Simulation summary

At the HSE03 level, FeSnAl (No. 107) shows a magnetic moment per atom of 0.40 μB/atom.
At the r2SCAN shifted to the HSE06 gap level, CsPaO3 (No. 221) shows an energy at which direct absorption first reaches 10 per micrometre of 5.48 eV, an α at 589 nm (direct transitions only) of 0.00 per μm and a photovoltaic efficiency limit of a 0.5 μm film from direct optical transitions of 0.0 %.
According to DFT (r2SCAN), La8RuRhPt2 (No. 10) has a N(EF) of 0.78 per eV per atom.
At the mBEEF level, Mg3Hf4Zr2 (No. 2) shows a ΔEf of 0.04 eV/atom.
According to mBEEF, SrGe2I6 (No. 12) has an electron effective mass of 0.53 m₀.
At the r2SCAN+rVV10 level, Pm-3m Ti3AlN(100) on P42/mnm ZnSb2O6(100) (remark: this method failed a lab check: work of separation) shows a W_sep of 4.17 J/m^2.
At the hybrid DFT (HSE06) level, the (011) surface of Mg2V2O7 (C2/c) (ending in 2 O over O, from the bulk band edges) shows a surface ionization potential of 9.31 eV.
According to r2SCAN+SOC, holes in Ge2OF5 (No. 12) has a peak thermoelectric power factor per relaxation time at 300 K of 20 ×10¹⁰ W/(m K² s), a peak thermoelectric power factor per relaxation time at 600 K of 27 ×10¹⁰ W/(m K² s) and a peak thermoelectric power factor per relaxation time at 900 K of 28 ×10¹⁰ W/(m K² s).
According to r2SCAN+rVV10, KSbP2Se6 (P21) has a principal component of the electric field gradient at the potassium site of 0.35 ×10²¹ V/m², an EFG asymmetry parameter η at the K site of 0.54, a magnitude of e²qQ/h at the K site of 0.507 MHz, a highest ν_NQR(K) of 0.266 MHz, a principal component of the electric field gradient at the antimony site of -12.7 ×10²¹ V/m² and an EFG asymmetry parameter η at the Sb site of 0.21.
According to DFT (r2SCAN), Heusler LiRh2Si has a bare intraband plasma frequency ħω_p of 6.72 eV, a ħω of the lowest plasmon of 21.65 eV, a plasmonic FOM (−Re ε/Im ε) at 633 nm of 0.06, a solar absorptivity of the opaque material of 40 %, a luminous transmittance T_lum for a 10 nm thin film of 30 % and an average interband ε₂ between 800 and 2500 nm of 13.
At the DFT (r2SCAN) level, Ag3Au2Zn3 (No. 47) shows an Ag 4d PDOS per atom integrated over occupied states of 9.9, a centre of gravity of the occupied Ag 4d states with respect to the Fermi energy of -5.16 eV, an Au 5d PDOS per atom integrated over occupied states of 9.8, a centre of gravity of the occupied Au 5d states with respect to the Fermi energy of -4.95 eV, a Zn 3d PDOS per atom integrated over occupied states of 10 and a centre of gravity of the occupied Zn 3d states with respect to the Fermi energy of -7.83 eV.
At the DFT (r2SCAN) level, ScZr12Al3 (No. 123) (remark: metallic, and in good metals electrons carry most of the heat) shows a Pugh ratio (K/G) of 1.94, a longitudinal sound velocity of 5.24 km/s, a speed of sound (transverse waves) of 2.90 km/s, an average sound velocity of 3.23 km/s, a T_Debye of 345 K and a κph,min of 0.79 W/mK.
At the r2SCAN+rVV10 level, Ga7Te10 (No. 155) shows an effective mass of electrons in the (001) plane of 1.8 m₀ and an electron effective mass along [001] of 0.58 m₀.
According to DFT (r2SCAN), the (001) face of Hf4PdAg (No. 123) has a work function φ of 4.21 eV.
According to DFT (r2SCAN), Sr3NiGa2 (No. 62) has a principal component of the electric field gradient at the nickel site of -2.39 ×10²¹ V/m², an EFG asymmetry parameter η at the Ni site of 0.88, a magnitude of e²qQ/h at the Ni site of 9.36 MHz and a highest ν_NQR(Ni) of 5.25 MHz.
According to r2SCAN+rVV10, LaNi12B6 (No. 36) has an a-axis lattice constant of 9.515 angstrom, a lattice constant b of 7.332 angstrom and a lattice constant c of 10.970 angstrom. Experimentally, it has a = 9.598, b = 7.414, c = 11.075 Å (diffraction, on the paper's own axes).
According to r2SCAN with HSE06 band edges, a silicon vacancy defect (v_Si) in K-phase YSiO2N (No. 15) (on the 8f position with (x, y, z) = (0.22, 0.46, 0.12)) (remark: further charges may be stable; By its imaginary polar vibration the perfect crystal would distort at 0 K, and these numbers are for the undistorted form) has an E(+2/-1) - E_VBM of 2.06 eV, an E_CBM - E(+2/-1) of 3.71 eV, an E(-1/-2) - E_VBM of 2.88 eV, an E_CBM - E(-1/-2) of 2.89 eV, an E(-2/-4) - E_VBM of 3.21 eV and an E_CBM - E(-2/-4) of 2.56 eV.
According to DFT (r2SCAN), Sr2AgAu6Si (No. 12) has a principal component of the electric field gradient at the silicon site of 1.50 ×10²¹ V/m².
At the DFT (r2SCAN) level, ZnBeS2 (No. 122) (at a temperature of 600 K) shows an upper cut-off frequency enclosing 50% of the integrated spectral thermal conductivity κ(ω) for 100 nm grains of 73 1/cm and an upper cut-off frequency enclosing 90% of the integrated spectral thermal conductivity κ(ω) for 100 nm grains of 211 1/cm.
At the hybrid DFT (HSE06) level, AsTe (No. 225) (uniaxial strain ε = -0.5% along [001]) shows a volume of 25.1 Å3/atom.
According to DFT (r2SCAN), YSc2ZrSb2 (No. 107) has an average spin moment per Sc atom including induced moments of 0.75 μ_B.
According to r2SCAN+rVV10, Pd(111)/Ti-terminated PbTiO3(100) has an equilibrium interface separation deq of 2.19 angstrom.
At the DFT (r2SCAN) level, SrCa3Au (No. 11) shows a volume of 38.9 Å3/atom.
According to DFT-LDA, the (001) face of Nb2Ru (No. 139) (thickness t = 19.1 Å) (remark: doubtful: it includes the strain energy of another functional's geometry) has a surface energy γ of 3.44 J/m^2.
At the PET-OMAD-S (machine-learned potential) level, substitutional hafnium on the titanium site (Hf_Ti) (site 2 of 2) in Ti3VC3 (No. 63) (site fraction 1/12) shows a substitution energy E_sub of 0.18 eV.
At the DFT (PBEsol) level, BaCo2Si2 (I4/mmm) shows a lowest optical-branch frequency at the BZ center (negative for an imaginary mode) of 119.5 1/cm.
According to r2SCAN+SOC, selenium disulphide (No. 5) has an intrinsic carrier concentration ni at T = 900 K of 6.8e+15 per cm³.
According to MS1, a neutral platinum vacancy defect (v_Pt) (next to 10 Pt and 2 Sb) in Pt8Sb (No. 139) (Sb-rich case, periodic cell with 27 atoms) (remark: doubtful: it includes the strain energy of another functional's geometry) has a formation enthalpy of 0.25 eV.
At the r2SCAN+U level, gamagarite (Ba2FeV2O8(OH)) shows a band gap pressure coefficient of 4.1 meV/GPa, a theoretical slope of Eg versus the natural logarithm of volume of -0.33 eV, a volume scaling exponent of the magnetic moment of 0.07 and an inverse volume compressibility of 80.9 GPa.
At the r2SCAN+rVV10 level, HfCl4 (P2/c) shows a K0 of 14 GPa.
According to DFT (r2SCAN), BaSb2B2O7 (No. 155) has a shear modulus G of 36.1 GPa, a tensile modulus of 94.4 GPa, a Poisson ratio (ν) of 0.31, a crystallographic density Dx of 5.16 g/cc, an inverse volume compressibility of 77.1 GPa and a universal anisotropy index (5G_V/GR + KV/KR − 6) of 1.4.
According to r2SCAN+rVV10, beta-stannous sulfide has a density of states effective mass of holes of 0.28 m₀, a Nv at 300 K of 3.7e+18 per cm³ and a splitting of the top two valence bands of 1.37 eV.